First-principles data

HSE06 hybrid DFT gives Dy4B7N7Cl12 [P3] (remark: 4f levels left out) a calculated band gap of 3.62 eV.
HSE06 with spin-orbit coupling gives LiCaSb [Pnma] a calculated band gap of 1.06 eV.
GGA-PBEsol predicts that zinc-blende mercury(II) sulfide (using the CdS cell parameters) has a calculated band gap of 0.00 eV. In experiments on HgS (F-43m), the optical gap is 0.54 eV (film, absorption edge from transmission and reflection).
r²SCAN+rVV10 gives MgZrI4 [P3m1, trigonal] a calculated band gap of 1.08 eV.
DD-r²SCANH with spin-orbit coupling predicts that SrCO3 [R3m] has a calculated band gap of 8.59 eV.
HSE06 hybrid DFT gives a two-dimensional structure of boron monoarsenide [P6_3/mmc, hexagonal] (4L) a calculated band gap of 0.30 eV. When bulk BAs (cubic (zinc blende), F-43m) is measured, the band gap is 1.82 eV (single crystal, 300 K, UV-visible absorption).
r2SCAN meta-GGA gives GeReF8 [P4/mmm, tetragonal] a calculated band gap of 1.47 eV.
HSE06+D3 predicts that SnS2 [Pc] has a calculated band gap of 1.46 eV. Experimentally, SnS2 (2H, P-3m1) has a band gap of 2.2 eV (indirect).
HSE06@PBE predicts that ordered Ga0.5Al0.5N [P3m1, trigonal] (under biaxial strain of +2% in the (0001) plane) has a calculated band gap of 3.91 eV.
GGA-PBEsol predicts that ZrOSe [F-43m, cubic] has a calculated band gap of 0.87 eV.
HSE06 hybrid DFT predicts that Hg3UO6 [R-3] has a calculated band gap of 2.88 eV.
r2SCAN meta-GGA gives Ca6MgCu2 [Immm, orthorhombic] a calculated band gap of 0.00 eV.